{"formula": "1L-GeS/1L-InSe", "xc": "r2SCAN+rVV10 with HSE06 band edges", "remark": "this method failed a lab check: barrier for holes", "Ev(bottom layer) - Ev(top layer) [eV]": -0.967}
{"formula": "rhombohedral Sr₃Pd₇Au₂", "sg": "R-3m, rhombohedral", "xc": "r²SCAN", "mean Bader effective charge QB of Sr [e]": 1.38, "mean Bader effective charge QB of Pd [e]": -0.47, "mean Bader effective charge QB of Au [e]": -0.43}
{"formula": "zeolite Li-ABW (LiAlSiO₄·H₂O)", "xc": "r²SCAN", "volume per atom [Å^3/atom]": 10.5, "experiment": "volume 10.55 Å³/atom (diffraction)"}
{"formula": "tetragonal HfPd₂", "sg": "I4/mmm, tetragonal", "xc": "rSCAN", "density of states within about 0.2 eV of the Fermi energy [states/eV per atom]": 0.562, "Fermi-surface average of vF [10⁵ m/s]": 4.518}
{"formula": "rhombohedral Cs₃WO₃F₃", "sg": "R3, rhombohedral", "xc": "HSE06+BSE", "exciton binding energy (lowest direct state) [eV]": 3.062, "first bright exciton energy EX [eV]": 4.529, "index of refraction at 589 nm (excitons included)": 1.729}
{"formula": "LaPt2Ga", "sg": "Pnma", "xc": "r²SCAN", "CIELAB lightness L*": 79, "CIE 1976 a* coordinate": -1, "b* coordinate in CIELAB colour space": 4, "metric chroma C*ab": 4}
{"formula": "monoclinic KNaV₄O₉·2H₂O", "sg": "C2/c, monoclinic", "xc": "r2SCAN+U", "1s-projected electron count per H site in the occupied bands": 0.3, "occupied H 1s band center relative to the valence band maximum [eV]": -8.22}
{"formula": "cubic Zr₄Rh₄SbAs₃", "sg": "P-43m, cubic", "case": "-2.25% axial strain along [001] at fixed cross-section", "xc": "r²SCAN", "remark": "doubtful", "electron effective mass m* [m0]": 0.35}
{"formula": "CoTiO3", "sg": "R-3", "xc": "r2SCAN+U", "net magnetization [μB/atom]": 0.00}
{"formula": "triclinic Cs₂Sn₂Se₃", "sg": "P-1, triclinic", "xc": "r2SCAN+rVV10", "5p-projected electron count per Cs site in the occupied bands": 6.0, "occupied Cs 5p band center relative to the valence band maximum [eV]": -8.72, "5s-projected electron count per Sn site in the occupied bands": 1.7, "occupied Sn 5s band center relative to the valence band maximum [eV]": -5.84, "5p-projected electron count per Sn site in the occupied bands": 2.0, "4p-projected electron count per Se site in the occupied bands": 4.8}
{"formula": "trigonal Pr₂O₂Se(0001) with a rutile RuO₂(101) overlayer", "xc": "r2SCAN+rVV10", "remark": "this method failed a lab check: work of separation", "interfacial work of separation [J m⁻²]": 1.73}
{"formula": "silver containing dissolved germanium at 600 kelvin", "xc": "r²SCAN", "GB segregation free energy [eV]": -0.231, "most negative segregation energy [eV]": -0.431, "volume change per solute atom [Å^3]": 0.09}
{"formula": "Pb3CdSe4", "sg": "C2/m", "xc": "GFN1-xTB (tight binding)", "K0 [GPa]": 72}
{"formula": "tetragonal ScRuRh₂B", "sg": "P4/mmm, tetragonal", "xc": "r²SCAN", "scandium electric field gradient (Vzz) [×10²¹ V/m²]": 0.62, "EFG asymmetry parameter η at the Sc site": 0.00, "absolute value of eQV_zz/h at the scandium nucleus [MHz]": 3.31, "highest nuclear quadrupole resonance frequency of scandium [MHz]": 0.709, "ruthenium electric field gradient (Vzz) [×10²¹ V/m²]": -9.67, "EFG asymmetry parameter η at the Ru site": 0.00}
{"formula": "Ba7Pd(BO3)6", "sg": "R-3", "xc": "r²SCAN", "C11 [GPa]": 100, "C12 [GPa]": 38.6, "C13 [GPa]": 60.4, "C33 [GPa]": 138, "C44 [GPa]": 32.0, "C14 [GPa]": -0.4}
{"formula": "orthorhombic Co₂FeF₈", "sg": "Fmm2, orthorhombic", "xc": "r2SCAN+U", "site-averaged Fe spin moment (incl. induced contributions) [μB]": 5}
{"formula": "Pa3C4", "sg": "I-43d", "case": "(110) surface", "xc": "r²SCAN", "surface energy γ [J m⁻²]": 0.87}
{"formula": "KPm2AgS4", "sg": "Cmcm", "xc": "r2SCAN+rVV10", "formation energy from the elements [eV atom⁻¹]": -1.85}
{"formula": "YB", "sg": "Pnma", "xc": "r²SCAN", "boron electric field gradient (Vzz) [×10²¹ V/m²]": -0.99, "EFG asymmetry parameter η at the B site": 0.65, "absolute value of eQV_zz/h at the boron nucleus [MHz]": 0.974, "highest nuclear quadrupole resonance frequency of boron [MHz]": 0.520}
{"formula": "monoclinic C₁₀H₁₈CaCl₂F₂N₂O₄", "sg": "P2₁, monoclinic", "xc": "r2SCAN+rVV10", "effective mass of electrons along the crystallographic a axis [m0]": 4.2, "electron effective mass along b [m0]": 27}
{"formula": "tetragonal LaNbO₄", "sg": "I4₁/a, tetragonal", "case": "+1.6% isotropic strain within the (001) plane", "xc": "GGA-PBEsol", "remark": "without LO-TO splitting", "highest phonon wavenumber at q = 0 (without LO–TO splitting) [1/cm]": 782, "experiment": "unstrained LaNbO4 (monoclinic fergusonite, C2/c): highest zone-centre phonon 803.4 cm⁻¹ (powder, 300 K, Raman spectroscopy)"}
{"formula": "CsAsCl6", "sg": "F-43m", "case": "on the lattice of CsVCl6", "xc": "GGA-PBEsol", "theoretical Eg^dir [eV]": 0.833}
{"formula": "monoclinic Ba₄Rh₃C₅", "sg": "C2/m, monoclinic", "xc": "r²SCAN", "mean Bader effective charge QB of Ba [e]": 1.33, "mean Bader effective charge QB of Rh [e]": -0.37, "mean Bader effective charge QB of C [e]": -0.84}
{"formula": "cubic ZnSe(110) with a C15 ZrW₂(110) overlayer", "xc": "r2SCAN+rVV10", "remark": "this method failed a lab check: work of separation", "interfacial work of separation [J m⁻²]": 2.71}